DFT results

formula & symmetry & system & functional & remark & result & experimental value \\
\hline
PdCu2Be3 & P-3m1 & neutral Cu vacancy, Cu-rich & r2SCAN+rVV10 & - & defect formation energy 1.22 eV & - \\
CsKUCl6 & P-31c, #163 & - & r2SCAN+U & - & mean Bader charge (Cs) 0.91 e; mean Bader charge (K) 0.88 e; mean Bader charge (U) 2.45 e; mean Bader charge (Cl) -0.71 e & - \\
Hf2RuPdSb2 & I-42d, #122 & electrons in the conduction band & HSE06+SOC & - & highest power factor over relaxation time (300 K) 6.3 ×10¹⁰ W/(m K² s); highest power factor over relaxation time (600 K) 18 ×10¹⁰ W/(m K² s); highest power factor over relaxation time (900 K) 33 ×10¹⁰ W/(m K² s) & - \\
La5As4Se & C2/m & - & r2SCAN+rVV10 & - & resistivity times mean free path along worst axis 41.5 ×10⁻¹⁶ Ω m² & - \\
Pd8AlGe2 & Immm, #71 & - & r2SCAN & - & permittivity at 633 nm (ε1) -6.6; permittivity at 633 nm (ε2) 22 & - \\
Cu2SiSe3 & Imm2, #44 & - & r2SCAN & - & shear modulus 30.3 GPa; Young's modulus 79.6 GPa; Poisson ratio 0.32; density 5.24 g/cm³; hydrostatic bulk modulus 71.7 GPa; universal anisotropy index 0.81 & Cu2SiSe3 (β, monoclinic, Cc): density 5.15 g/cm³ \\
Ba2Sc2O5 & P4/mmm & - & HSE06 & - & computed smallest direct gap 2.957 eV & - \\
BaAuIn2 & Cmcm, #63 & - & r2SCAN & - & nearest neighbours (Au–In) 2.84 Å; nearest neighbours (Ba–Au) 3.48 Å & - \\
FrBa2Cr2F11 & I4/mmm, #139 & - & r2SCAN+U & - & field gradient Vzz (Fr) -13.4 ×10²¹ V/m²; field gradient's asymmetry (Fr) 0.00; field gradient Vzz (Ba) -0.74 ×10²¹ V/m²; field gradient's asymmetry (Ba) 0.00; quadrupole coupling size (Ba) 4.24 MHz; highest NQR line (Ba) 2.12 MHz & - \\
Tm2Ti2O7 & Fd-3m & Ti on Tm's site & DD-RSH-CAM & 4f levels left out & transition level above valence band (+1/0) 3.52 eV & - \\
cobalt metaborate & C2/c, #15 & temp. 600 K & r2SCAN+U & - & frequency below which heat is carried in 100 nm grains (50%) 202 cm-1; frequency below which heat is carried in 100 nm grains (90%) 709 cm-1 & - \\
Sm4Ge3S12 & R3c, #161 & - & r2SCAN & - & bulk modulus 57 GPa & - \\
Ni8Pt6Zn & P-1, #2 & - & r2SCAN & - & mean Bader basin volume (Ni) 10.4 Å³; mean Bader basin volume (Pt) 16.6 Å³; mean Bader basin volume (Zn) 10.0 Å³ & - \\
Sr3Mn2ScO9 & P-3m1, #164 & - & r2SCAN+U & - & bulk modulus 167 GPa & - \\
Cu4BeSi2S7 & Cc & (010) surface, slab: large & the study of adsorption in HSE06 (starting from r2SCAN's structures) & at this coverage & adsorption energy of H by HSE06 -0.09 eV & - \\
ThCu2Ge2 & I4/mmm, #139 & - & the RPA on the volume (on r2SCAN's orbitals) & - & volume by the RPA 17.33 Å³ per atom & - \\
Sr3Ca2Ag & P-1 & - & r2SCAN & - & energy above hull 51 meV/atom; cohesive energy 2.13 eV/atom; density 2.87 g/cm³ & - \\
La5Ni6In11 & Cmmm, #65 & - & r2SCAN & - & mean phonon frequency (La) 100 cm-1; mean phonon frequency (Ni) 140 cm-1; mean phonon frequency (In) 111 cm-1 & - \\
NaCuTiS3 & Pnma, #62 & - & r2SCAN+SOC & The undoped crystal's own electrons and holes change the coefficient by 10 μV/K or more up to 10¹⁸ per cm³ at 300 K, up to 10²⁰ at 600 K and up to 10²⁰ at 900 K, and the second set's often at heavier doping and lower temperature too. Those values hang on the gap, and on giving electrons and holes the same relaxation time. r2SCAN usually makes a gap too narrow. HSE06 gives these bands a gap of 0.96 eV & undoped Seebeck coefficient (a, 300 K) -542 μV/K; undoped Seebeck coefficient (a, 600 K) -335 μV/K; undoped Seebeck coefficient (a, 900 K) -248 μV/K; undoped Seebeck coefficient (b, 300 K) 44 μV/K; undoped Seebeck coefficient (b, 600 K) 21 μV/K; undoped Seebeck coefficient (b, 900 K) 10 μV/K & - \\
ordered Sc0.5Al0.5N & R3m, #160 & biaxially strained by +3% in the (0001) plane & DD-RSH-CAM & - & computed band gap 4.43 eV & - \\
yttrium oxycyanamide & P-3m1, #164 & - & r2SCAN & - & elastic constant (C11) 192 GPa; elastic constant (C12) 93.3 GPa; elastic constant (C13) 88.7 GPa; elastic constant (C33) 246 GPa; elastic constant (C44) 9.6 GPa; elastic constant (C14) -3.4 GPa & - \\
VRhAl2 & P4/mmm, #123 & - & r2SCAN & - & unscreened plasma energy of free electrons 2.64 eV; least unscreened plasma energy over polarisations 2.55 eV; lowest plasmon 19.29 eV; plasmonic quality −ε1/ε2 at 633 nm 0.02; sunlight absorbed by an opaque piece 47 %; daylight through a 10 nm film 22 % & - \\
tetragonal ZnSnP2(110) on top of tetragonal CuInS2(110) & - & - & HSE06 & not checked against measurements & valence offset (film less substrate) 0.18 eV; conduction offset (film less substrate) 0.71 eV & - \\
C10H10O4 & P-1, #2 & - & HSE06 & - & computed least direct gap 2.45 eV; computed band gap with spin-orbit coupling 2.45 eV & - \\
CeOs4P12 & Im-3, #204 & - & MS2 & - & lattice constant a 8.048 Å & a = 8.063 Å (filled skutterudite, LaFe4P12 type) \\
orthorhombic YF3(010)/cubic La2Hf2O7(110) & - & - & r2SCAN+rVV10 & - & work of separation 0.730 J/m²; shortest distance across 2.18 Å; interface dipole 0.842 eV & - \\
La3Au3Bi4 & I-43d, #220 & - & r2SCAN+rVV10 and r2SCAN & - & strongest infrared line 112 cm-1; strongest infrared line's intensity 690 km/mol; total infrared intensity 921 km/mol; highest polar longitudinal frequency 134 cm-1 & - \\
LaFeSi2 & R-3m, #166 & (11-20)-oriented surface, 3.9 Å slab & r2SCAN & - & density of states within about 0.2 eV of the Fermi level 0.592 states/eV per atom; spin polarisation near the Fermi level -65.62 %; largest spin moment on one atom 2.578 μB & - \\
gersdorffite-P213 (nickel arsenic sulfide) & - & neutral S(Ni) defect, 24-atom simulation cell & PBEsol+DMFT & - & largest lasting moment of a d shell in the paramagnet 0.131 μB; largest instantaneous moment of a d shell 1.052 μB & - \\
LiLa2RuO6 & P2_1/c, #14 & -2% strain applied along the [100] axis & r2SCAN & - & volume 12.2 Å³/atom & unstrained LiLa2RuO6 (P21/c): volume 12.20 Å³/atom (diffraction) \\
MoTeSe & R3m, #160 & - & r2SCAN+rVV10 and r2SCAN & - & elastic constant (C11) 155 GPa; elastic constant (C12) 38.5 GPa; elastic constant (C13) 15.3 GPa; elastic constant (C33) 43.0 GPa; elastic constant (C44) 14.7 GPa; elastic constant (C14) 3.5 GPa & - \\
YCrTiO6 & Cc & - & r2SCAN+U & - & volume 11.7 Å³/atom & - \\